Simulation summary

Crystal & Space group & Case & Theory & Remark & Result & experiment \\
\hline
NaNbO3 & R3c & - & DFT (r2SCAN) & - & mass density 4.55 g/cm³; formation energy ΔE_cp relative to the most competing phases -51 meV/atom; E_coh per atom 5.95 eV atom⁻¹ & NaNbO3 (Pbcm): density 4.57 g/cm³ (theoretical (X-ray) density) \\
InSnTeI & Pm & - & r²SCAN+rVV10 & - & calculated energy gap 0.4 eV & - \\
hexagonal lanthanum oxysulfide & - & - & DFT (PBEsol) & - & C13 73.26 GPa; C33 166.3 GPa; C44 64.48 GPa; Poisson's ratio from the Hill-averaged bulk and shear moduli 0.288; longitudinal sound speed in the polycrystalline material 5.504 km s⁻¹; transverse acoustic velocity v_T in polycrystalline form 3.005 km s⁻¹ & - \\
half-Heusler YNiSb & - & at p = 3 GPa & GW (G0W0 from PBE) & - & calculated energy gap 0.9 eV & - \\
NiAs-type SnCu & P63/mmc & +1% uniaxial strain along [0001] & DFT (PBEsol) & - & ρ(300 K) 6 μΩ cm & - \\
NaNO2 & Imm2 & - & DFT (r2SCAN) & - & G 12.9 GPa; Young modulus 34 GPa & - \\
wurtzite AlN & P63mc & -2.25% biaxial strain in the (0001) plane & MEAM (force field) & - & strain energy per atom 12.54 meV/atom; average in-plane stress (tensile positive) -8.837 GPa & - \\
RbScS2 & R-3m & - & r²SCAN+rVV10 & - & atomic volume 24 Å^3/atom & volume 23.98 Å³/atom (293 K, diffraction) \\
ThScSb & P4/nmm & - & r²SCAN+rVV10 & - & G 43 GPa; Young modulus 110 GPa & - \\
Er3NiAl3Si2 & P-62m & - & DFT (r2SCAN) & - & E_f -0.8 eV atom⁻¹ & - \\
barium carbonate & C2/m & - & DFT (PBEsol) & - & calculated width of the largest electronic gap close to E_F 4.283 eV; calculated HOMO-LUMO energy gap ΔE_HL 4.283 eV & - \\
ordered CdTe0.5S0.5 & P-4m2 & - & DFT (PBEsol) & - & bulk elastic modulus 50 GPa & - \\
SnGe2SeTe2 & P3m1 & - & PET-OMat-S (machine-learned potential) & - & G_H 17.23 GPa; VRH Young's modulus 43.26 GPa; C11 66.60 GPa; C12 20.09 GPa; C13 20.15 GPa; C33 30.64 GPa & - \\
TaAl2 & P6/mmm & - & DFT (r2SCAN) & - & mass density 8.11 g/cm³; E_coh per atom 5.22 eV atom⁻¹; density of states at the Fermi level 0.69 per eV per atom & - \\
TiSn3S3Se5 & P3m1 & - & PBE+D3(BJ) & - & calculated minimum vertical band gap 0.364 eV & - \\
HfNbCN & P3m1 & - & PW91 & - & D(E) averaged from about 0.2 eV below to about 0.2 eV above E_F 0.170 states/eV per atom; ⟨v_F⟩ 4.775 10⁵ m/s & - \\
ZnIn2Te4 & I-4 & - & r²SCAN with spin-orbit coupling & - & signed inversion gap at the r2SCAN level (positive if normal, negative if inverted) 1.13 eV & - \\
In3P2As & P3m1 & (0001) plane strained biaxially by -1% & PBEsol+D3(BJ) & doubtful: the gap is so narrow that the bands may be crossed or inverted & calculated minimum vertical band gap 0.116 eV & - \\
magnesium oxide & - & (111) plane strained biaxially by -1.2% & WC & - & effective mass of electrons 0.35 m_0 & - \\
ordered Sc0.5Al0.5N & R-3m & substitutional zinc on the aluminum site, on 1 of 8 sublattice sites & DFT (r2SCAN) & - & ΔE_sub 4.2 eV & - \\
HfMnAs2 & P3m1 & - & DFT (r2SCAN) & - & mass density 7.22 g/cm³; formation energy ΔE_cp relative to the most competing phases 145 meV/atom; E_coh per atom 4.52 eV atom⁻¹; density of states at the Fermi level 0.04 per eV per atom & - \\
Cu3Au-type PtCu3 & - & (111) plane strained biaxially by +1.5% & DFT (PBEsol) & - & atomic volume 13 Å^3/atom & - \\
ordered HgSe0.2Te0.8 & I-4 & - & Stillinger-Weber (force field) & - & lowest zone-center optical phonon frequency (negative if imaginary) 51.48 cm-1 & - \\
TlTbP2Se6 & P21 & - & HSE06+D3 & - & mass density 6.05 g/cm³; formation energy ΔE_cp relative to the most competing phases -52 meV/atom & - \\
1T-tin diselenide & - & - & r²SCAN+rVV10 & - & hole effective mass in the heaviest direction 1.07 m_0; energy separation between the highest and second-highest valence bands at the VBM k-point 0.46 eV; minimum interband spacing to the next-higher band over near-edge electron states 3.47 eV; minimum splitting between the top two valence bands near the VBM 0.00 eV & - \\
Mg3NiPd2Sn3 & I-4m2 & - & DFT (r2SCAN) & - & magnetic moment 0.0 μ_B/atom & - \\
InAlS3 & R3m & - & r²SCAN+rVV10 & - & calculated energy gap 2.1 eV & - \\
CaMg2Bi2 & P-3m1 & - & DFT (PBEsol) & - & a 4.732 Å; unit cell dimension c 7.593 Å; mass density 5.713 g/cm³; avg. NN distance r_NN 2.986 Å & a = 4.73, c = 7.68 Å (diffraction), density 5.8 g/cm³ (Al2CaSi2 type, direct density measurement) \\
ScNiP & Pnma & - & r²SCAN+rVV10 & - & mass density 5.43 g/cm³; E_coh per atom 5.52 eV atom⁻¹; density of states at the Fermi level 0.05 per eV per atom & - \\
(BCl3)(BI3) & P-6 & - & hybrid DFT (HSE06) & - & calculated energy gap 3.5 eV & - \\
lithium fluoride & - & (111) plane strained biaxially by +1% & DFT (PBE) & - & effective mass of electrons 0.84 m_0 & - \\
ordered Cd0.25Zn0.75O & Pm & - & DFT (PBE) & - & atomic volume 13 Å^3/atom & - \\